r²SCAN predicts that Sc2PtAl3 [P6_3/mmc] has a stiffness matrix element C11 of 219 GPa, a stiffness matrix element C12 of 60.8 GPa, a stiffness matrix element C13 of 70.1 GPa, a stiffness matrix element C33 of 255 GPa and a stiffness matrix element C44 of 89.8 GPa.
r²SCAN predicts that calciotantite (CaTa4O11) has a B/G of 3.32, a longitudinal speed of sound of 5.91 km s⁻¹, a shear wave velocity of 2.74 km s⁻¹, a mean sound speed of 3.09 km s⁻¹, a Debye temp. of 392 K and a minimum phonon thermal conductivity of 1.2 W/(m·K).
r²SCAN predicts that LaZnGaAl2 [I-4m2] has a real permittivity ε′ at 633 nm of 0.20 and an imaginary dielectric function ε2(633 nm) of 30.
HSE06 predicts that the (100) face of Ta2WTiC4 [I-4m2] (6.6 Å thin film) (remark: doubtful: it includes the strain energy of another functional's geometry) has a specific surface energy of 1.6 J/m^2.
r²SCAN gives ScRu2Si [Fm-3m] a real permittivity ε′ at 633 nm of 15 and an imaginary dielectric function ε2(633 nm) of 11.
HSE06 predicts that Sr3CrSb2O9 [P-3m1] has a max abs(m) in Cr atomic spheres of 2.63 μ_B.
r²SCAN predicts that rock-salt dysprosium bismuthide has a bulk modulus K of 60 GPa.
r²SCAN predicts that La2Co2Ge2N [C2/m] has a Co–N nearest-neighbor distance of 1.82 Å, a Co–Ge nearest-neighbor distance of 2.38 Å and a La–N nearest-neighbor distance of 2.65 Å.
r2SCAN+rVV10 predicts that La2Ir6Zn [P-3m1] (remark: doubtful: it includes the strain energy of another functional's geometry) has a ΔEf of -0.4 eV/atom.
r2SCAN+rVV10 predicts that C9H16B10N2 [P-1] has a distance to the convex hull of 213 meV per atom, an energy of cohesion of 4.96 eV/atom and a density of 1.32 g/cc.
HSE06 predicts that PbHg2F8 [I-42m] has a computed direct band gap of 2.51 eV, a computed E_gap with SO coupling of 1.82 eV and a computed min. direct gap (incl. SOC) of 2.34 eV.
r²SCAN predicts that Bi7O8(SO4)3 [P1] has a density of 7.89 g/cc and an energy of cohesion of 4.13 eV/atom.
r2SCAN+rVV10 gives P42/mnm CrO2(110) on Fd-3m Si(100) a shortest nearest-neighbor distance across the interface of 1.63 Å and an interfacial dipole energy of 0.992 eV.
As measured, EuCuScS3 (Cmcm) has a band gap of 1.63 eV (powder, diffuse reflectance). HSE06 predicts that EuCuScS3 [Cmcm] has a computed band-gap energy of 1.4 eV.
r2SCAN+rVV10 predicts that Tl2AgU2S6 [C2/m] has a saturation magnetization of 0.12 T.
PBEsol predicts that the (100) surface of YSc2N3 [Pmmn] (9.7 Å film) has a computed minimum vertical band gap of 0.452 eV.